At the r2SCAN+U level, MgMn₂(PO₄)₂F₂ in P1 shows a Curie temperature of 15 K, a mean field temperature of 35 K, a Curie Weiss temperature of 35 K, a magnon bandwidth of 8.3 meV, a spin wave stiffness of 4.4 meV Å² and an exchange stiffness of 0.08 pJ/m.
According to r2SCAN, SrNiRhGa₂ in I-4m2 has a states at the Fermi level of 0.32 per eV per atom.
At the r2SCAN+rVV10 level, Cu₂SnTe₃(010)/GeSe(001) (remark: this method failed a lab check: work of separation) shows a work of separation of 0.31 J/m².
According to r2SCAN, Ba₃Zn₂Ge₄ in C2/m has a bulk modulus of 47 GPa.
According to r2SCAN, Ce2Ni12As7 in P-6 has a volume of 13.9 Å³ per atom.
According to r2SCAN with HSE06 band edges, a H interstitial defect in perovskite SrBiO₃ (remark: further charges may be stable) has a transition level above valence band (+1/-1) of 0.85 eV and a transition level below conduction band (+1/-1) of 0.34 eV.
According to r2SCAN, LaMnCuC in P4/nmm has a log moment slope with log volume of 1.39 and a hydrostatic bulk modulus of 93.7 GPa.
At the r2SCAN+rVV10 level, h-yttrium indate(21-30) shows a surface energy of 1.36 J/m².
According to r2SCAN, TiIr₂ in C2/m has a density of 16.46 g/cm³, an energy above competing phases of 42 meV/atom, a cohesive energy of 7.12 eV/atom and a states at Fermi level of 0.46 per eV per atom.
At the PET-MAD-S 1.6 (machine-learned potential) level, ZrNbMoP₃ in R3 shows an energy of formation of -1.05 eV per atom.
According to r2SCAN+U+rVV10, VH2Cl6 in C2 has an energy above hull of 12 meV/atom and a density of 2.07 g/cm³.
According to r2SCAN+rVV10, NaRe₂O₂Cl₆ in Immm has a quadrupole coupling size (Re) of 2785 MHz, a highest NQR line (Re) of 832 MHz, a field gradient Vzz (O) of 0.46 ×10²¹ V/m², a field gradient's asymmetry (O) of 0.62, a quadrupole coupling size (O) of 0.286 MHz and a highest NQR line (O) of 0.080 MHz.
According to HSE06, Cu₂HfP₂ in P-3m1 (at 2 gigapascals) has a lowest optical phonon at the zone centre (negative if imaginary) of 110.4 cm⁻¹.
According to HSE06, SrCaPo2 in R-3m has a calculated band gap of 2.12 eV.
At the r2SCAN level, the (103) surface of ErMn2Ge2 in I4/mmm shows a work function of 3.98 eV.
At the r2SCAN level, Sc₄HfAl₅ in P4/mmm shows a mean field temperature of 176 K, a Curie Weiss temperature of 142 K and a magnon bandwidth of 661 meV.
At the r2SCAN with spin–orbit coupling level, holes in 2-MnP4 in P-1 (remark: The undoped crystal's own electrons and holes change the coefficient by 10 μV/K or more up to 10¹⁸ per cm³ at 600 K and up to 10²⁰ at 900 K, and the second set's often at heavier doping and lower temperature too. Those values, of which some even have their sign reversed, hang on the gap, and on giving electrons and holes the same relaxation time. r2SCAN usually makes a gap too narrow. HSE06 gives these bands a gap of 1.52 eV) shows a highest power factor over relaxation time (300 K) of 17 ×10¹⁰ W/(m K² s), a highest power factor over relaxation time (600 K) of 44 ×10¹⁰ W/(m K² s) and a highest power factor over relaxation time (900 K) of 65 ×10¹⁰ W/(m K² s).
At the PBEsol level, ordered YSn₀.₅Ge₀.₅ in Amm2 (1/1 superlattice) shows a transverse speed of sound in a polycrystal of 2.742 km/s and an elastic Debye temperature of 312.7 K.
According to a hybrid's calculation of manganese's light (HSE06 ΔSCF on r2SCAN+U's structure, scaled to measurement), Cd₄Te₆O₁₃Cl₆ in P-1 has an energy of Mn²⁺'s emission of 1.943 eV.
At the r2SCAN+D3(BJ)-ATM level, TiTe (titanium(II) telluride) in P-6m2 shows an energy of formation of -0.75 eV per atom.
According to r2SCAN+rVV10, RbYMgTe₃ in Cmcm has an electron density of states mass of 0.70 m_e, an effective density of conduction states at 300 K of 1.5e+19 per cm³, a distance to the next conduction band of 0.19 eV, a hole mass of 0.61 m_e, a hole density of states mass of 0.92 m_e and an effective density of valence states at 300 K of 2.2e+19 per cm³.
According to r2SCAN, LiAg(BF₄)₂ in P-3m1 has an electron mass (in the ab plane) of 0.77 m_e and an electron mass (along c) of 1.2 m_e.
At the r2SCAN level, zinc-blende ZnS in F-43m shows a calculated smallest direct gap of 2.703 eV. Measurements on it find a band gap of 3.6 eV (sphalerite, at Γ).
According to r2SCAN+D3(BJ), HgZn₂SeTe₂ in P3m1 (remark: doubtful: it includes the strain energy of another functional's geometry) has an energy of formation of -0.46 eV per atom.
At the r2SCAN level, Zr₄AuGaC₂ in P-6m2 shows an electrons per atom (filled shells, Zr 4d) of 2.9, a band centre from the Fermi level (filled shells, Zr 4d) of -2.55 eV, an electrons per atom (filled shells, Au 5d) of 9.6, a band centre from the Fermi level (filled shells, Au 5d) of -4.84 eV, an electrons per atom (filled shells, Ga 4s) of 1.3 and a band centre from the Fermi level (filled shells, Ga 4s) of -5.69 eV.
According to r2SCAN, the (110) surface of Rb2In3 in I4/mmm (ending in Rb over In, from the bulk band edges) has a surface electron affinity of 1.89 eV.
At the r2SCAN level, Ca₃CuIn₃Si₂ in P-62m shows an absorption of a small sphere in water (400 to 700 nm) of 14 μm²/μm³ and an absorption of a small sphere in water (700 to 1350 nm) of 3.8 μm²/μm³.
According to r2SCAN+rVV10, Ba7BiSb2O2 in I4/mmm has a mean Bader charge (Ba) of 1.25 e, a mean Bader charge (Bi) of -1.90 e, a mean Bader charge (Sb) of -1.93 e and a mean Bader charge (O) of -1.49 e.
At the r2SCAN+rVV10 level, C14H15NO5 in P-1 shows an energy above hull of 202 meV/atom, a cohesive energy of 4.95 eV/atom and a density of 1.49 g/cm³.
At the HSE06 level, the (001) surface of hocartite (Ag₂FeSnS₄) (top layer a half-occupied layer of Ag, then 2 S, pattern: 1 of 2 that end so, from the bulk band edges) shows a surface electron affinity of 4.00 eV.
According to OFR2, CoP (cobalt monophosphide) in Pnma has an elastic constant C33 of 340 GPa, an elastic constant C44 of 120 GPa and an elastic constant C66 of 121 GPa.
At the r2SCAN+rVV10 with HSE06 band edges level, cubic HfO₂(111) with a Nb₃Sn(111) overlayer (remark: this method failed a lab check: a barrier's change between two metals on one substrate) shows an electron barrier of 1.37 eV and a hole barrier of 4.06 eV.